Bi2Zn2Mn3In4Te7Se in Pmm2
functional: r2SCAN+rVV10
remark: the magnetic order is undecided
magnetic moment: 0.00 μB/atom

orthorhombic Pt2Mg5Ca in Immm, no. 71
functional: r²SCAN
modulus of rigidity: 24.2 GPa
elastic modulus (E): 63.2 GPa
negative ratio of transverse to axial strain: 0.31
density ρ: 5.30 g/cc
bulk modulus B: 54.0 GPa
universal elastic anisotropy (AU): 1.0

Y2W2O7 in I41/a
functional: HSE06, on the structure from r2SCAN+U
electronic part of the relative permittivity (εel): 5.99

monoclinic Ga2RuY2 in C2/m, no. 12
functional: r²SCAN
elastic constant C46: -4.0 GPa

monoclinic Mg3Se2S in Cc, no. 9, holes
functional: HSE06+SOC
600 K Seebeck coefficient when doped to 1e+18 carriers per cubic centimeter: 723 μV K⁻¹
600 K Seebeck coefficient when doped to 1e+19 carriers per cubic centimeter: 525 μV K⁻¹
600 K Seebeck coefficient when doped to 1e+20 carriers per cubic centimeter: 329 μV K⁻¹
600 K Seebeck coefficient when doped to 1e+21 carriers per cubic centimeter: 148 μV K⁻¹

monoclinic CoLa3Ca in C2/m, no. 12
functional: r²SCAN
Ca magnetic moment: 0.07 Bohr magnetons
Co magnetic moment: 0.04 Bohr magnetons

YOF in P4/nmm
functional: HSE06
computed energy band gap: 4.35 eV
experiment: YOF (R-3m): band gap 7.2 eV (powder)

K2GeF6 in P-3m1
functional: r²SCAN
volume per atom: 14.0 A^3/atom
experiment: volume 14.13 Å³/atom (diffraction)